compound, space group, system, method, remark, mean atomic volume [Å^3/atom], experiment
BaLuO6I, P312, +1% biaxial strain in the (0001) plane, PBEsol+D3(BJ), -, 16.4, -
CdPt2In, Pmm2, -, HISS, -, 17.2, -
Al₄NiAg₂, R3̄m, -, LAK, -, 16.4, -
CaBaLi₂Sb₂, P3̄m1, -, HSE06, -, 27.9, -
UMn₆O₁₂, P1̄, -, r2SCAN, -, 11.4, -
Pt₃Zr₂Y, P4/mmm, -, HSE06, -, 19.8, -
Y4GaAsSe2, P2/m, -, r2SCAN, -, 24.8, -
Ru₂Nb₃Ta, Amm2, -, r2SCAN, -, 16.5, -
C5H3AgO3, P21/c, -, r²SCAN+rVV10, -, 10.3, "volume = 10.87 Å³/atom (293 K, diffraction)"
In₂Y₅Si₂, Cmce, -, r2SCAN, -, 25.8, -
HfTiN2, C2/m, -, PBEsol, -, 10.4, -
Sn₂CaI₆, R3̄m, -, r²SCAN+rVV10, -, 40.6, -
Cd2Mg2S3Se, Pmm2, at 3 GPa, r2SCAN, -, 23.7, -
MoTa₇, P4/mmm, +1% biaxial strain in the (001) plane, SevenNet-0 (machine-learned potential), -, 18.0, -
MoLa₃O₇, P2₁2₁2₁, -, r²SCAN+U, -, 14.9, -
Ba2Nb4O6N, I4/mmm, -, r2SCAN, -, 14.5, -
Rh₂MnYLa, Imm2, -, SevenNet-l3i5 (machine-learned potential), -, 21.3, -
Pd₃Rh₂Fe₂, R3m, -, r2SCAN, doubtful, 14.1, -
Ca2La4Ni3N6, Immm, -, r2SCAN, -, 16.6, -
Ta2CrIr, P4/mmm, -, PET-OMAD-S (machine-learned potential), -, 15.1, -
Al₂In₃Sb₃As₂, R3m, -, r2SCAN, -, 30.1, -
TiGa₂MgO₆, P1̄, -, r2SCAN, -, 10.9, -
Hg₄SSe₂Te, Pmm2, -, LDA, -, 28.6, -
Be2Mg5S4Se3, R3m, -, r2SCAN, -, 21.6, -